DFT results

Calculations on a F vacancy defect in titanite-type CaAlSiO₄F (in the growth regime where the defect forms most readily) with r²SCAN with HSE06 band edges yield a formation energy with the Fermi level at midgap of 1.29 eV.

With DFT-r2SCAN, we obtain for MoP in P-6m2 a volume of 14.4 Å^3/atom. As measured, it has a volume of 14.35 Å³/atom (diffraction).

Calculations on CuNi₂Co₃S₈ in R3m with DFT-r2SCAN yield a Cu 3d electron count per atom (filled states) of 9.6, a centroid of the occupied Cu 3d PDOS (EF = 0) of -2.98 eV, a Ni 3d electron count per atom (filled states) of 8.6, a centroid of the occupied Ni 3d PDOS (EF = 0) of -2.46 eV, a Co 3d electron count per atom (filled states) of 7.7 and a centroid of the occupied Co 3d PDOS (EF = 0) of -2.04 eV.

Calculations on holes in the valence band of Cu₂ZnSnTe₃Se in Cm with r²SCAN with spin–orbit coupling (remark: The undoped crystal's own electrons and holes change the coefficient by 10 μV/K or more up to 10²⁰ per cm³ at 300 K, up to 10²⁰ at 600 K and up to 10²⁰ at 900 K, and the second set's often at heavier doping and lower temperature too. Those values, of which some even have their sign reversed, hang on the overlap, and on giving electrons and holes the same relaxation time. r2SCAN can close a real gap. HSE06 gives these bands a gap of 0.27 eV) yield a maximum power factor divided by relaxation time at 600 K with a Seebeck coefficient magnitude of at least 100 μV/K of 18 ×10¹⁰ W/(m K² s).

With DFT-r2SCAN, we obtain for Nb₃CrGa₂C₂ in P3m1 a main component Vzz of the EFG tensor at Cr of 0.52 ×10²¹ V/m², a quadrupole asymmetry parameter for chromium of 0.00, an absolute value of eQV_zz/h at the chromium nucleus of 1.88 MHz and a highest Cr NQR frequency of 0.938 MHz.

Calculations on Ti on the La site in glassy La₀.₂Al₀.₂O₀.₆ (average over sites, Fermi level at the valence band maximum, chemical potentials set to ω-phase titanium and double hexagonal close-packed lanthanum) with DFT-r2SCAN (remark: the same calculation in HSE06 failed its lab check; a learned potential made the glass) yield a ΔEf (charge state +1) of -0.86 eV, a ΔEf (charge state 0) of 2.19 eV and a ΔEf (charge state -1) of 6.10 eV.

With DFT-HSE06, we obtain for LiCrP₂Se₆ in C2 a calculated bandgap of 2.10 eV.

With DFT-r2SCAN, we obtain for Ni₃In₂Te₂ in R3̄m a N(EF) with SOC of 0.49 per eV per atom.

With DFT-r2SCAN, we obtain for Mg₄Ru₂GeSi in P6̄m2 a real part of the dielectric function at 633 nm of -3.3 and an optical dielectric constant (imaginary part, 633 nm) of 10.

Calculations on Dy₂Fe₃Si₅ in P4/mnc with DFT-r2SCAN (remark: 4f levels left out) yield a calculated bandgap of 0.00 eV.

With DFT-HSE06, we obtain for CaZnHf₂O₆ in R3̄ a calculated bandgap of 5.78 eV.

Calculations on La₂Ni₂Ga in P4/mbm with DFT-r2SCAN yield a La 5d partial density of states at the Fermi level per eV per La atom of 0.63, a La 4f partial density of states at the Fermi level per eV per La atom of 0.10, a Ni 3d partial density of states at the Fermi level per eV per Ni atom of 0.40, a Ga 4s partial density of states at the Fermi level per eV per Ga atom of 0.039 and a Ga 4p partial density of states at the Fermi level per eV per Ga atom of 0.67.